Calculated properties

Compound, Space group, Method, Result, measured
PbBiO2I, C2/m, HSE06 hybrid DFT, calculated minimum direct band gap 2.85 eV; volumetric mass density 8.37 g/cm^3, -
CuInP2Se6, P31c, HSE06 hybrid DFT, calculated minimum direct band gap 1.70 eV, -
Bi2Sn5I10, R-3m, HSE06 hybrid DFT, calculated minimum direct band gap 0.60 eV, -
Ca3Ti2ON4, Immm, HSE06 hybrid DFT, calculated minimum direct band gap 1.95 eV, -
Na2Ca(CO3)2, P1, HSE06 hybrid DFT, calculated minimum direct band gap 6.23 eV, -
TiCl3, C2/m, r²SCAN+U+rVV10, calculated minimum direct band gap 1.76 eV, -
BaVS3, Cmc21, r2SCAN meta-GGA, calculated minimum direct band gap 0.70 eV, -
K3SrTlSn3, P-1, HSE06 hybrid DFT, calculated minimum direct band gap 0.93 eV, -
MnPa2O6, P-3m1, r²SCAN+U, calculated minimum direct band gap 2.80 eV, -
C7H5N3S2, P1, PBE+D3, calculated minimum direct band gap 2.96 eV, -
NaFe2O4, P-1, r²SCAN+U, calculated minimum direct band gap 1.15 eV, -
TlS, C2, HSE06 hybrid DFT, calculated minimum direct band gap 1.74 eV, band gap 0.9 eV (thermal gap from electrical transport)
Sn2SeI2, P-3m1, HSE06 hybrid DFT, calculated minimum direct band gap 1.06 eV, -
KNaFeO3, C2/c, r²SCAN+U, calculated minimum direct band gap 1.29 eV, -
CuI, Pnma, HSE06+D3, calculated minimum direct band gap 2.54 eV; volumetric mass density 6.19 g/cm^3; energy above the lowest-energy combination of other phases 61 meV atom⁻¹, "CuI (marshite, F-43m): density 5.68 g/cm³ (measured specific gravity); CuI (sphalerite, F-43m): band gap 3.06 eV (298 K)"
CsYHgSe3, Cmcm, r²SCAN+rVV10, calculated minimum direct band gap 1.85 eV, "band gap 2.54 eV (orthorhombic, single crystal, (001) face, measured on (001) crystal face)"